- BiVO4 (I41/amd, 24 atoms per cell, powder): cell volume (experimental) 344.1 Å³